First-principles data

1. CsTaBr6 (space group R-3): PBE atomic volume 39.3 Å3/atom
2. cadmium cyanamide (CdCN2) (space group R-3m, No. 166), at 10 GPa: PET-MAD-S 1.6 (machine-learned potential) atomic volume 12.0 Å3/atom [measured: CdCN2 (R-3m) at ambient pressure: volume = 13.10 Å³/atom (diffraction)]
3. AlBNP (space group P3m1, No. 156), +2.4% (0001) biaxial strain: PET-MAD-S 1.6 (machine-learned potential) atomic volume 12.0 Å3/atom
4. cubic strontium fluoride: r2SCAN+rVV10 atomic volume 16.0 Å3/atom [measured: volume = 15.54 Å³/atom (diffraction)]
5. hexagonal close-packed elemental silver, at 1.5 GPa: SCC-DFTB (tight binding) atomic volume 19.0 Å3/atom [measured: Ag (P63/mmc) at ambient pressure: volume = 17.81 Å³/atom (diffraction)]
6. MnNi3Cl8 (space group R-3m, No. 166): r2SCAN+U atomic volume 21.9 Å3/atom
7. PbGeSeTe (space group R3m, No. 160): PET-OMAD-S (machine-learned potential) atomic volume 27.3 Å3/atom
8. Ra2ZnP2 (space group Ibam): r2SCAN+rVV10 atomic volume 30.2 Å3/atom